PbB<sub>2</sub>S<sub>4</sub> (I422) by r2SCAN meta-GGA -> lowest q = 0 optical phonon frequency ν<sub>opt</sub> (minus sign if imaginary) 37.93 cm⁻¹
Cr6GaAs (R-3) by r2SCAN + SOC -> magnetocrystalline anisotropy constant 0.56 MJ/m³, MAE 0.068 meV per magnetic atom
AgPdF<sub>4</sub> (P2<sub>1</sub>/c) by r2SCAN shifted to the HSE06 gap -> RI at 589 nm (vibration direction 23° from a) 2.33, index of refraction for b-polarized light (589 nm) 2.60, RI at 589 nm (31° from the c axis) 2.63
MgZnSeS (P3m1), small electron polaron by r2SCAN meta-GGA (remark: no self-trapped carrier was found) -> trapping energy 0.00 eV
CrNi<sub>2</sub>Ru (Pmmn) by r2SCAN meta-GGA -> shear modulus G 95.7 GPa, Young modulus 248 GPa, Poisson ratio 0.30, density ρ 9.54 g/cm3, modulus of hydrostatic compression 202 GPa, universal anisotropy index A^U 0.19
EuIn<sub>2</sub> (Imma) by r2SCAN meta-GGA -> mean atomic volume 28.2 Å³/atom; vs experimental value: EuIn2 (P63/mmc): volume 28.11 Å³/atom (diffraction)
Nb<sub>2</sub>Co<sub>7</sub> (C2/m), +1.6% biaxial strain in the (100) plane by DFT (PBEsol) -> DOS within ~0.2 eV of E<sub>F</sub> 1.410 states/eV per atom, spin polarization near the Fermi level -50.55 %, max. atomic spin moment m<sub>s</sub> 1.021 Bohr magnetons, total energy per atom referenced to zero strain 1.932 meV/atom, average in-plane stress (σ<sub>xx</sub> + σ<sub>yy</sub>)/2 (tensile > 0) 1.063 GPa
Pd<sub>4</sub>Au<sub>5</sub>Bi (C2/m) by r2SCAN meta-GGA -> CIE L* 82, CIE a* 1, b* coordinate in CIELAB colour space 5, CIELAB chroma 5
zircon-type LuVO4 (I41/amd), N on O's site by r2SCAN with HSE06 band edges -> (+/0) thermodynamic transition level above the valence band edge 1.38 eV, (+/0) thermodynamic transition level below the conduction band edge 3.10 eV, (0/-) thermodynamic transition level above the valence band edge 2.26 eV, (0/-) thermodynamic transition level below the conduction band edge 2.22 eV
Hf<sub>2</sub>CoPtGe<sub>2</sub> (P3m1) by r2SCAN meta-GGA -> ρ<sub>ph</sub>(300 K) in the ab plane 48.10 μΩ cm, phonon resistivity ρ<sub>ph</sub> parallel to c at T = 300 K 116.2 μΩ cm, electron-phonon coupling parameter 0.328, electron MFP at 300 K 4.741 nm
Sc3Ag2Ga4 (C2/m), (001) surface, 14.5 Å film by PET-OMAD-S (machine-learned potential) -> surface formation energy 1.16 J/m2
Rb3Y2ZrS6 (C2/m) by r2SCAN+rVV10 -> small-sphere absorption in water over the 400–700 nm range 1.9 μm²/μm³, small-sphere absorption in water over the 700–1350 nm range 2.2 μm²/μm³
C<sub>14</sub>H<sub>12</sub>CdN<sub>8</sub>S<sub>2</sub> (P-1), (001) face, outermost layer S, subsurface C, from the bulk band edges by r2SCAN+rVV10 -> surface electron affinity (EA) 4.85 eV
AgNi<sub>2</sub>AsO<sub>6</sub> (R3) by r2SCAN+U -> hole eff. mass (ab plane) 8.6 m₀, hole effective mass along the c axis 8.6 m₀
CaCuSb (P6<sub>3</sub>/mmc), native calcium interstitial (Ca<sub>i</sub>), in the growth that favours it most by r2SCAN with HSE06 band edges -> defect formation energy at mid-gap 4.40 eV
V11Co (Immm) by r2SCAN meta-GGA -> Co magnetic moment -0.69 Bohr magnetons